Calculated properties

Hf₃Co [Cmcm] | DFT (PBEsol) | mass density 13.35 g cm⁻³ | decomposition energy (negative if stable) 2 meV atom⁻¹ | density of states at the Fermi energy 1.29 per eV per atom
a-FeNbB (atomic ratio Fe:Nb:B = 68:16:16) | DFT (r2SCAN) (remark: a learned potential made the glass) | ρ 7.66 g cm⁻³
Pt7Se8 [P-3m1] | rev-vdW-DF2 | mass density 11.07 g cm⁻³ | decomposition energy (negative if stable) 30 meV atom⁻¹ | density of states at the Fermi energy 0.46 per eV per atom
Ti₂SnSe₆ [P3̄1m] | r²SCAN+D3(BJ) | mass density 5.409 g cm⁻³ | average nearest-neighbor distance ⟨dNN⟩ 2.586 Å | lattice parameter a 6.355 Å | c-axis length 6.041 Å | avg. NN distance at the Ti site (6 neighbors) 2.572 Å
CaTiGeO₅ [C2/c] | DFT (r2SCAN) | mass density 4.13 g cm⁻³ | decomposition energy (negative if stable) -16 meV atom⁻¹ | cohesive energy per atom 5.97 eV/atom
PdIrNi2Ge2 [P-6m2] | DFT (r2SCAN) | mass density 11.64 g cm⁻³ | average nearest-neighbor distance ⟨dNN⟩ 2.480 Å | lattice parameter a 4.188 Å | c-axis length 5.273 Å | avg. NN distance at the Ir site (11 neighbors) 2.645 Å
Sc₂MoC₂Se [P3̄m1] | DFT (r2SCAN) | mass density 5.84 g cm⁻³ | decomposition energy (negative if stable) 70 meV atom⁻¹ | density of states at the Fermi energy 0.23 per eV per atom
NaZrIr₅Si₂ [P4/mmm] | DFT (r2SCAN) | mass density 13.10 g cm⁻³ | cohesive energy per atom 6.38 eV/atom | density of states at the Fermi energy 0.557 per eV per atom
V₂WO₆ [P4₂/mnm] | r²SCAN+U | mass density 6.61 g cm⁻³ | decomposition energy (negative if stable) -35 meV atom⁻¹; vs observed: density = 6560 kg/m³
Li₂Sr₂Ca₂Ge₂Te₄Se₃ [P1] | r²SCAN+rVV10 | mass density 4.68 g cm⁻³ | cohesive energy per atom 3.93 eV/atom
Pd₃Al₄Ge [R3m] | DFT (r2SCAN) | mass density 6.30 g cm⁻³ | decomposition energy (negative if stable) 108 meV atom⁻¹ | cohesive energy per atom 4.44 eV/atom | density of states at the Fermi energy 0.25 per eV per atom
Hf3GaC [Cmcm] | DFT (r2SCAN) | mass density 12.09 g cm⁻³ | decomposition energy (negative if stable) -32 meV atom⁻¹ | cohesive energy per atom 6.68 eV/atom | density of states at the Fermi energy 0.47 per eV per atom
ScAlSiO₅ [Pnma] | DFT (r2SCAN) | mass density 3.13 g cm⁻³ | cohesive energy per atom 6.66 eV/atom
Al₂Sb₃F₁₅ [P31m] | DFT (r2SCAN) | mass density 3.01 g cm⁻³ | decomposition energy (negative if stable) 55 meV atom⁻¹ | cohesive energy per atom 4.38 eV/atom
SrAuBi [P6₃mc] | DFT (r2SCAN) | mass density 9.118 g cm⁻³ | average nearest-neighbor distance ⟨dNN⟩ 3.029 Å | lattice parameter a 4.850 Å | c-axis length 8.825 Å | mean interatomic distance between strontium and its 14 nearest neighbouring atoms 3.687 Å; vs observed: a = 4.782, c = 8.64 Å (single crystal, 110 K, synchrotron single-crystal X-ray diffraction)
Mg₂PtGe [P6₃/mmc] | DFT (r2SCAN) | mass density 7.46 g cm⁻³ | decomposition energy (negative if stable) 11 meV atom⁻¹ | cohesive energy per atom 3.85 eV/atom | density of states at the Fermi energy 0.18 per eV per atom
MgGa₁₂N₂ [R3̄m], no spin | DFT (r2SCAN) | mass density 5.18 g cm⁻³ | cohesive energy per atom 3.15 eV/atom | density of states at the Fermi energy 0.01 per eV per atom
Sr₃FeRhO₇ [I4mm] | r²SCAN+U | mass density 5.75 g cm⁻³
LiZrRuAs [F4̄3m] | DFT (r2SCAN) | mass density 7.629 g cm⁻³ | average nearest-neighbor distance ⟨dNN⟩ 2.686 Å | lattice parameter a 6.203 Å | avg. NN distance at the As site (8 neighbors) 2.686 Å
Zn₃O₂Te [Cmc2₁] | r²SCAN+rVV10 | mass density 6.29 g cm⁻³ | decomposition energy (negative if stable) 141 meV atom⁻¹ | cohesive energy per atom 3.36 eV/atom
non-crystalline Ta₁₁.₄Hf₁₀.₈Ge₆.₈W₁.₈O₆₉.₂ | r²SCAN+rVV10 (remark: a learned potential made the glass) | ρ 7.16 g cm⁻³
Ni₂₃RuO₂₄ [C2/m] | r²SCAN+U | mass density 6.89 g cm⁻³ | decomposition energy (negative if stable) 46 meV atom⁻¹
cadmium monoxide (CdO) [P6₃/mmc] | r²SCAN+rVV10 | mass density 7.04 g cm⁻³ | cohesive energy per atom 3.33 eV/atom; vs observed: CdO (Fm-3m): cohesive energy = 148 kcal/mol; CdO (rock-salt, Fm-3m): density = 8.2 g/cm³
BaNi2Si2N [I4/mmm] | DFT (r2SCAN) | mass density 5.804 g cm⁻³ | average nearest-neighbor distance ⟨dNN⟩ 2.111 Å | lattice parameter a 3.996 Å | c-axis length 11.64 Å | avg. NN distance at the Ni site (4 neighbors) 2.318 Å